First-principles data

BaCa2LaAu in P4/mmm by r²SCAN => 5d-projected local density of states at the Fermi level per eV per barium atom 1.35, 3d-projected local density of states at the Fermi level per eV per calcium atom 0.58, 5d-projected local density of states at the Fermi level per eV per lanthanum atom 1.42, 4f-projected local density of states at the Fermi level per eV per lanthanum atom 0.17, 5d-projected local density of states at the Fermi level per eV per gold atom 0.057
BiAg2LaO2Se2 in No. 99, electrons in the conduction band by HSE06 + SOC => Seebeck coefficient S at T = 300 K and doping concentration 1e+18 cm⁻³ -322 μV K⁻¹, Seebeck coefficient S at T = 300 K and doping concentration 1e+19 cm⁻³ -140 μV K⁻¹, Seebeck coefficient S at T = 300 K and doping concentration 1e+20 cm⁻³ -39 μV K⁻¹
strontium nitride (SrN) in No. 12 by r²SCAN => energy above hull (E_hull) 0.0 meV/atom, cohesion energy 3.97 eV atom⁻¹, density ρ 3.95 g/cc
SnAg2TeSe2 in No. 36, (1 1 0) surface plane, top layer half a plane of Se, then Ag, from the bulk band edges by r2SCAN+rVV10 => surface IP 5.41 eV
Au14SbAs in Amm2 by r²SCAN => occupation n_5d per Au atom 9.8, centre of gravity of the occupied Au 5d states with respect to the Fermi energy -4.30 eV, occupation n_5s per Sb atom 1.9, centre of gravity of the occupied Sb 5s states with respect to the Fermi energy -9.29 eV, occupation n_5p per Sb atom 3.3, centre of gravity of the occupied Sb 5p states with respect to the Fermi energy -4.55 eV
Sb on top of InAs(110) by r²SCAN => interfacial energy 0.553 J/m²
NbCu3Te3Se in No. 160 by r2SCAN+rVV10 => VB1–VB2 splitting 0.13 eV
chalcopyrite CaGeN2 by r2SCAN+rVV10 => density ρ 4.49 g/cc, ΔE vs. competing phases -143 meV/atom, cohesion energy 4.82 eV atom⁻¹
indium zirconium fluoride (InZr3F15) in No. 167 by r²SCAN => √⟨u²⟩ per Cartesian component for In at 0 K 0.033 Å, √⟨u²⟩ per Cartesian component for Zr at 0 K 0.032 Å, √⟨u²⟩ per Cartesian component for F at 0 K 0.063 Å
zirconium titanium nitride (Zr2TiN) in No. 71, N_i migration, path: the easiest that leads in all three directions by r2SCAN on a learned potential's paths => migration barrier E_m for 3D percolation 3.66 eV
SnGeSe2 in No. 31 by r2SCAN+rVV10 => constant-volume specific heat (Cv, 298 K) 0.276 J/(g K)
AlSiCN in No. 156 by optB86b-vdW => calculated band gap 3.43 eV
2H-WSe2 by rVV10 => lowest Γ-point phonon frequency excluding acoustic modes (imaginary reported as negative) 20.92 cm^-1, isotropic average of the lattice thermal conductivity tensor at 300 K 30.92 W/(m·K), κ_L (⊥ c, 300 K) 44.99 W/(m·K), orientation-averaged phonon thermal conductivity at 300 K for isotopically pure material 33.05 W/(m·K); vs measured: thermal conductivity 40 W/(m K) (in the basal plane, 295 K, time-domain thermoreflectance)
lithium gold chloride (Li4AuCl3) in No. 221 by HSE => density ρ 3.852 g/cc, mean nearest-neighbor separation 2.613 Å, a-axis lattice constant 5.226 Å, mean bond length between the Li site and its 6 nearest neighbours 2.613 Å
strontium gallium oxide (SrGa2O4) in No. 4 by r²SCAN (remark: signs depend on the cell's orientation) => r32 (ionic) -1.02 pm/V, r22 (ionic) -0.99 pm/V, r12 (ionic) -0.76 pm/V, r52 (ionic) 0.69 pm/V, r43 (ionic) -0.43 pm/V, r61 (ionic) 0.46 pm/V
calcium silver arsenide (CaAgAs) in No. 189 by r²SCAN => occupation n_4d per Ag atom 9.9, centre of gravity of the occupied Ag 4d states with respect to the Fermi energy -5.24 eV, occupation n_4s per As atom 1.8, centre of gravity of the occupied As 4s states with respect to the Fermi energy -11.30 eV, occupation n_4p per As atom 4.7, centre of gravity of the occupied As 4p states with respect to the Fermi energy -2.96 eV